{"compound": "cristobalite-type BPO4", "space_group": "I-4", "system": "-1.5% biaxial strain in the (100) plane", "measured": "unstrained BPO4 (I-4): volume = 10.38 Å³/atom (diffraction)", "method": "optB88-vdW", "atomic volume [Å3/atom]": 10}
{"compound": "orthorhombic TbFe6Sn6", "space_group": "Cmcm", "measured": "volume = 17.22 Å³/atom (diffraction)", "method": "PBE", "atomic volume [Å3/atom]": 18}
{"compound": "zinc blende InP", "system": "-1% biaxial strain in the (001) plane", "measured": "unstrained InP (F-43m): volume = 25.03 Å³/atom (diffraction)", "method": "GFN1-xTB (tight binding)", "atomic volume [Å3/atom]": 26}
{"compound": "orthorhombic Rb2TeS2", "space_group": "Pmmn", "method": "r2SCAN+rVV10", "atomic volume [Å3/atom]": 31}
{"compound": "Zr4P3Cl2", "space_group": "P-3m1", "method": "rev-vdW-DF2", "atomic volume [Å3/atom]": 20}
{"compound": "SnCN2", "space_group": "R-3m", "method": "r2SCAN", "atomic volume [Å3/atom]": 16}
{"compound": "tetragonal Li4Ba", "space_group": "I4/mmm", "measured": "Li4Ba (P63/mmc): volume = 30.88 Å³/atom (293 K, diffraction)", "method": "r2SCAN", "atomic volume [Å3/atom]": 32}
{"compound": "SnSi3", "space_group": "R-3m", "method": "PBEsol", "atomic volume [Å3/atom]": 25}
{"compound": "antifluorite Na2Se", "space_group": "Fm-3m", "system": "+1.5% uniaxial strain along [001]", "measured": "unstrained Na2Se (Fm-3m): volume = 26.31 Å³/atom (diffraction)", "method": "PET-OMAD-S (machine-learned potential)", "atomic volume [Å3/atom]": 26}
{"compound": "trigonal Na3TaNb2O9", "space_group": "P-3m1", "method": "PBE", "atomic volume [Å3/atom]": 13}
{"compound": "rhombohedral AgBrCl6", "space_group": "R-3", "method": "r2SCAN+rVV10", "atomic volume [Å3/atom]": 24}
{"compound": "B6O", "space_group": "R-3m", "system": "-1% biaxial strain in the (0001) plane", "measured": "unstrained B6O (R-3m): volume = 7.34 Å³/atom (diffraction)", "method": "LAK", "atomic volume [Å3/atom]": 7}